{"formula": "CsClO3", "sg": "R3m, rhombohedral", "observed": "volume = 19.67 Å³/atom (298 K, diffraction)", "xc": "DFT-r2SCAN", "volume [Å³ per atom]": 19.6}
{"formula": "SrTiO3", "sg": "R-3, rhombohedral", "observed": "SrTiO3 (cubic, Pm-3m): density = 5.11 g/cm³", "xc": "DFT-r2SCAN", "formation energy relative to the convex hull [meV/atom]": 126, "cohesion energy [eV/atom]": 6.33, "mass per unit volume [g/cm^3]": 4.61}
{"formula": "Zr8Sn2Sb", "sg": "C2/m, monoclinic", "xc": "DFT-r2SCAN", "mean Bader effective charge QB of Zr [e]": 0.58, "mean Bader effective charge QB of Sn [e]": -1.52, "mean Bader effective charge QB of Sb [e]": -1.59}
{"formula": "Fm-3m Ba2MgWO6 (110)/I-42d AgAlSe2 (110) interface", "xc": "r2SCAN+rVV10", "work of separation W_sep [J/m2]": 0.845, "shortest film–substrate distance [Å]": 1.79, "interface dipole [eV]": -1.40}
{"formula": "V15Al", "sg": "Pm-3m, cubic", "xc": "DFT-r2SCAN", "largest sphere-integrated spin magnetisation [Bohr magnetons]": 0.89}
{"formula": "L12 HfAl3", "xc": "DFT-r2SCAN", "electron-phonon coupling strength": 0.38, "Σλ_ν/λ for the three lowest phonon branches (ν = 1–3) [%]": 43, "superconducting Tc [K]": 0.26, "superconducting critical temperature Tc (anisotropic calculation) [K]": 0.36, "McMillan Tc [K]": 0.31, "superconducting transition temperature from the Allen–Dynes formula [K]": 0.32}
{"formula": "Sc3Sb2Te", "sg": "P63/mmc, hexagonal", "case": "+1% [1-100] uniaxial strain", "xc": "MACE-MPA-0 (machine-learned potential)", "E_strain [meV/atom]": 0.639, "axial stress under uniaxial loading (tensile positive) [GPa]": 0.795}
{"formula": "K2EuSi4O10F", "sg": "P21/m, monoclinic", "xc": "DFT-r2SCAN", "mean Bader effective charge QB of K [e]": 0.89, "mean Bader effective charge QB of Eu [e]": 2.22, "mean Bader effective charge QB of Si [e]": 3.33, "mean Bader effective charge QB of O [e]": -1.65, "mean Bader effective charge QB of F [e]": -0.81}
{"formula": "Fe2Rh5Ir5", "sg": "P-1, triclinic", "xc": "DFT-r2SCAN", "size of the spin moment per iron atom with spin-orbit interaction included [Bohr magnetons]": 3.24}
{"formula": "Ta4MnRu3", "sg": "Pmmm", "xc": "DFT-r2SCAN", "slope of ln(magnetic moment) vs. ln(volume)": 5.92, "incompressibility K [GPa]": 243}
{"formula": "MgAgAu4Al2", "sg": "R-3m, rhombohedral", "xc": "DFT-r2SCAN", "reflectance at a wavelength of 450 nm [%]": 77, "reflectance at a wavelength of 550 nm [%]": 71, "reflectance at a wavelength of 633 nm [%]": 69, "reflectance at a wavelength of 650 nm [%]": 69}
{"formula": "MgVF4", "sg": "Cmmm, orthorhombic", "xc": "r2SCAN+U", "B0 [GPa]": 106}
{"formula": "La2AgAl4Si3", "sg": "P-4m2", "xc": "DFT-r2SCAN", "interband ε2 at 0.5 eV": 119, "interband ε2 at 0.75 eV": 69, "interband ε2 at 1 eV": 47, "interband ε2 at 1.25 eV": 33, "interband ε2 at 1.5 eV": 29, "interband ε2 at 2 eV": 21}
{"formula": "I41/amd Sn(100) on F-43m ZnTe(110)", "xc": "r2SCAN+rVV10", "shortest film–substrate distance [Å]": 2.75, "interface dipole [eV]": -0.48}
{"formula": "Mo3AuN", "sg": "Pm-3m, cubic", "xc": "DFT-r2SCAN", "interband ε2 at 3 eV": 17, "interband ε2 at 5 eV": 8.7}
{"formula": "La3Co8Tl2", "sg": "P-3m1, trigonal", "case": "double counting: fixed, bands: r2scan, kelvin: 600", "xc": "r2SCAN+DMFT at 600 K with a fixed double counting", "magnetic-ion character at the poorer band edge in DMFT, set to 0 if gapless or if a wide band determines the gap [%]": 0.00}